DFT results

At the r2SCAN+rVV10 level, amorphous Ga0.14Ge0.11S0.75 (remark: a learned potential made the glass) shows a specific heat capacity in the harmonic approximation at 500 K of 0.569 kJ/(kg K) and a specific heat capacity in the harmonic approximation at 600 K of 0.577 kJ/(kg K).

At the r2SCAN+D3(BJ)-ATM level, orthorhombic Mo2 Nb1 Si2 Zr1 (Pmn2_1) shows an atomic volume of 16.0 A^3/atom.

According to HSE06, Zn2Sn2As3P (C2) has a computed bandgap of 0.97 eV.

According to r2SCAN+rVV10, Ba3Y3MgSe8 (R-3m) has an average QTAIM charge of Ba of 1.36 e, an average QTAIM charge of Y of 1.93 e, an average QTAIM charge of Mg of 1.69 e and an average QTAIM charge of Se of -1.45 e.

At the r2SCAN + spin-orbit coupling level, holes in Li2BaMg2Ge2 (R-3m) (remark: The undoped crystal's own electrons and holes change the coefficient by 10 μV/K or more up to 10²⁰ per cm³ at 300 K, up to 10²⁰ at 600 K and up to 10²⁰ at 900 K, and the second set's often at heavier doping and lower temperature too. Those values, of which some even have their sign reversed, hang on the overlap, and on giving electrons and holes the same relaxation time. r2SCAN can close a real gap. HSE06 gives these bands no gap) shows a (PF/τ)_max (300 K) of 4.3 ×10¹⁰ W/(m K² s), a (PF/τ)_max (600 K) of 11 ×10¹⁰ W/(m K² s) and a (PF/τ)_max (900 K) of 23 ×10¹⁰ W/(m K² s).

According to r2SCAN+rVV10, the rhombohedral NaInSe2 (11-20)/rhombohedral RbErS2 (10-14) interface, fit 3 has a separation work of 0.495 J/m2, a shortest distance across the interface of 2.66 Å and an interface dipole (ID) of 0.555 eV.

At the r²SCAN level, Y on Hf's site next to interstitial H in HfZrO4 (Pc) (an ordered alloy) shows a donor level (+1/0) above Ev of -0.14 eV and a transition level (0/−2) above Ev of 3.19 eV.

At the r²SCAN level, trigonal O6 Pd1 Sb2 (P321) shows a magnetic moment of 0.00 Bohr magnetons per atom.

According to r2SCAN + spin-orbit coupling, Li4Ba3Sn8 (C2/m) (remark: The undoped crystal's own electrons and holes change the coefficient by 10 μV/K or more up to 10²⁰ per cm³ at 300 K, up to 10²¹ at 600 K and up to 10²¹ at 900 K, and the second set's often at heavier doping and lower temperature too. Those values, of which some even have their sign reversed, hang on the overlap, and on giving electrons and holes the same relaxation time. r2SCAN can close a real gap. HSE06 gives these bands no gap) has a thermopower S (undoped, T = 300 K) of -37 μV/K, a thermopower S (undoped, T = 600 K) of -45 μV/K and a thermopower S (undoped, T = 900 K) of -41 μV/K.

At the r2SCAN with HSE06 band edges level, Te_{Y} in rhombohedral O12 Te1 Y6 (R-3) (remark: further charges may be stable) shows a number of unpaired electrons (q = +3) of 0.00, a number of unpaired electrons (q = +2) of 1 and a number of unpaired electrons (q = +1) of 0.00.

At the HSE06 level, rhombohedral Ba2 Ir1 O12 Rh3 (R3m) shows a computed direct band gap of 0.53 eV.

In the lab, SrCuO2 (Cmcm) shows a = 3.57, b = 16.32, c = 3.91 Å (300 K, on the paper's own axes). In the lab, SrCuO2 (Cmcm) at ambient pressure shows a density of 5.32 g/cm³ (single crystal, X-ray density). At the r²SCAN level, orthorhombic SrCuO2 (external pressure of 5 GPa) shows a cell parameter a of 3.483 Å, a lattice parameter b of 16.11 Å, a c lattice constant of 3.885 Å, a mass per unit volume of 5.580 g/cm3, a nearest-neighbor distance averaged over all atoms of 2.028 Å and a shortest Cu–neighbor distance in the first coordination shell of 1.882 Å.

At the r2SCAN+rVV10 with HSE06 band edges level, O_{i} in triclinic tin(IV) iodate (Sn(IO3)4) (P-1) shows a donor level (+1/0) above Ev of 1.73 eV, a donor level (+1/0) below Ec of 2.47 eV, a transition level (0/−2) above Ev of 2.20 eV and a transition level (0/−2) below Ec of 2.01 eV.

According to r²SCAN, TiV3W8 (P-4m2) has a formation energy from the elements of 0.32 eV/atom.

According to r²SCAN, orthorhombic Sr5 Y1 Zn6 (Cmmm) has a D(EF) of 0.65 per eV per atom.

According to r2SCAN-L, monoclinic Al1 Au1 Pd4 (C2/m) has an average DOS within approximately ±0.4 eV of the Fermi level of 0.536 states/eV per atom.

According to HSE06, AuAlTe2 (P-1) has a computed direct band gap of 1.72 eV, a computed band gap including spin-orbit coupling of 1.53 eV and a computed direct gap Eg,dir with spin-orbit coupling included of 1.54 eV.

At the r²SCAN level, monoclinic F1 In1 O3 Se1 (P2_1/m) shows an electron DOS mass mde of 0.67 m0, an effective density of states in the conduction band at room temperature of 1.4e+19 cm^-3, an energy separation to the next conduction band of 1.04 eV, a hole effective mass mh* of 1.8 m0, a valence band DOS mass of 3.6 m0 and an effective density of states for holes at room temperature of 1.7e+20 cm^-3.

At the r²SCAN level, orthorhombic Ca4 Ga1 N2 Sn1 (Amm2) shows an interband ε2 averaged over 800–2500 nm of 10.

At the r²SCAN level, tetragonal Al2 B1 La1 Ru2 (P4/mmm) shows an elastic compliance sum S11 + S12 at 0 K of 2.52 1/TPa, a S13 at 0 K of -0.58 1/TPa and a S33 at 0 K of 4.85 1/TPa.

As measured, Hf1 Ir3 (Pm-3m) has a bulk modulus of 279 GPa (powder, high-pressure X-ray diffraction). At the r²SCAN level, cubic Hf1 Ir3 (Pm-3m) (external pressure of 2 GPa) shows a K0 of 310 GPa.

At the OFR2 level, hexagonal Ir1 Ru3 (P6_3/mmc) (remark: doubtful: it includes the strain energy of another functional's geometry) shows a formation energy from the elements of -0.05 eV/atom.

According to r2SCAN+rVV10, hexagonal Hg2 La1 (P6/mmm) has a mass per unit volume of 11.58 g/cm3, a signed distance to the hull of all other phases (positive above) of -29 meV atom⁻¹, a cohesive energy of 2.52 eV/atom and a DOS at the Fermi level of 0.64 per eV per atom.

At the HSE06, as a correction to r2SCAN+rVV10 level, tetragonal Ba1 F1 Li1 Te1(102) surface (P4/nmm) (against: InP) shows a HSE06 depth of the valence band maximum below the vacuum level of 4.76 eV and a depth of the HSE06 conduction band minimum below the vacuum level of 1.38 eV.